When orthorhombic Zr₂CrMnCo₂ (No. 63) (-1.5% biaxial strain in the (100) plane) is calculated with PBEsol+DMFT, the electronic heat capacity coefficient γ is 38.640 mJ/(mol K²).

We ran r²SCAN on Cs2NaC6N9 (P63/m) and found that its vibrational entropy (50 K) is 79 J/(mol K), its vibrational entropy (100 K) is 191 J/(mol K), its vibrational entropy (200 K) is 347 J/(mol K), its vibrational entropy (298 K) is 461 J/(mol K), its vibrational entropy (600 K) is 697 J/(mol K) and its vibrational entropy (1000 K) is 893 J/(mol K).

We ran r²SCAN on B13C2 (R-3m) and found that its volume at 300 K is 7.51 Å³/atom, its density at 300 K is 2.43 g/cm³, its static bulk modulus is 229 GPa, its bulk modulus at 0 K is 222 GPa, its bulk modulus at 300 K is 221 GPa and its heat capacity at constant pressure at 300 K is 177 J/(mol K). Experimentally, B13C2 (R-3m) has a bulk modulus of 239 GPa (trigonal boron carbide, ordered, single crystal, 293 K, single-crystal XRD in diamond anvil cell). Experimentally, B6.5C (alloy, R-3m) has a density of 2.44 g/cm³ (X-ray).

We ran r²SCAN on L10 FeNi and found that its specific heat at 300 K is 0.418 J/(g K) and its electrons part of heat capacity is 0.8 J/(mol K).

We ran PBEsol+DMFT on orthorhombic Co₅Pt (No. 65) and found that its electronic heat capacity coefficient γ is 85.26 mJ/(mol K²).

We ran PET-OMAD-S (machine-learned potential) on BaSe (P63/mmc) and found that its entropy at 298.15 K is 93.04 J/(mol K). Experiment gives BaSe (Fm-3m) a standard entropy of 89.6 J/(mol K) (298 K).

We ran r²SCAN+rVV10 on a-Hf₁₈.₂Lu₁₀.₂La₈O₆₃.₆ (remark: a learned potential made the glass) and found that its vibrational entropy at 300 K is 2.74 k_B per atom and its zero-point energy is 60.5 meV/atom.

When tetragonal Sc₃Pd₄Ga (No. 123) is calculated with r²SCAN, the energy above hull is 50 meV/atom, the cohesive energy is 4.77 eV/atom, the states at Fermi level is 0.54 per eV per atom, the unenhanced Sommerfeld coefficient is 10.16 mJ/(mol K²) and the density is 7.73 g/cm³.

We ran r²SCAN, quasi-harmonic to first order, at constant pressure, with the electrons' part, if any on tetragonal YCo₂Si₂ (No. 139) and found that its heat capacity at constant pressure at 300 K by r2SCAN is 111.0 J/(mol K).

We ran PBEsol+DMFT on orthorhombic MoAg₂Co (No. 63) and found that its electronic heat capacity coefficient γ is 16.040 mJ/(mol K²).

We ran r²SCAN on tetragonal TiVCu₄Al₂ (No. 123) and found that its energy above hull is 59 meV/atom, its cohesive energy is 4.24 eV/atom, its states at Fermi level is 0.45 per eV per atom, its unenhanced Sommerfeld coefficient is 8.40 mJ/(mol K²) and its density is 6.38 g/cm³.

We ran PBEsol+DMFT on rhombohedral Ti₂Nb₂Ge₃ (No. 166) and found that its electronic heat capacity coefficient γ is 5.936 mJ/(mol K²).